Simulation summary

| compound | space group | system | expt. | theory | average volume per atom [Å³/atom] |
|---|---|---|---|---|---|
| zinc-blende AlAs | F-43m | -2.25% biaxial strain in the (001) plane | unstrained AlAs (F-43m): volume 22.67 Å³/atom (diffraction) | DFT (LDA) | 22 |
| BaAcH₃ | P3m1, trigonal | - | - | DFT (r2SCAN) | 21 |
| Hf₂Ge | I4/mcm, tetragonal | (001) biaxial strain, ε = +1.2% | - | DFT (PBE) | 20 |
| CuPt-ordered InGaAs₂ | - | - | - | DFT (r2SCAN) | 26 |
| CsCl-type MgY | - | [110] axis strained uniaxially by +0.8% | unstrained MgY (Pm-3m): volume 27.20 Å³/atom (diffraction) | AM05 | 27 |
| layered lithium cobaltate | - | pressure: 1.5 GPa | LiCoO2 (R-3m) at ambient pressure: volume 8.06 Å³/atom (diffraction) | DFT (PBEsol) | 8 |
| MgZnSe₂ | R-3m, rhombohedral | - | - | PET-MAD-S 1.6 (machine-learned potential) | 20 |
| calcium yttrium aluminate (CaYAlO₄) | Cmcm, orthorhombic | - | - | DFT (r2SCAN) | 11 |
| germanium disulphide (GeS₂) | Pm, monoclinic | - | GeS2 (I-42d): volume 22.88 Å³/atom (diffraction) | DFT (PBE) | 27 |
| Ac₂NiAlO₆ | I4/mmm, tetragonal | - | - | r2SCAN+U | 12 |
| thorium nitride fluoride (ThNF) | Pnma, orthorhombic | - | - | hybrid DFT (HSE06) | 15 |
| Rb2Ni3S4 | Fmmm | - | - | r2SCAN+rVV10 | 22 |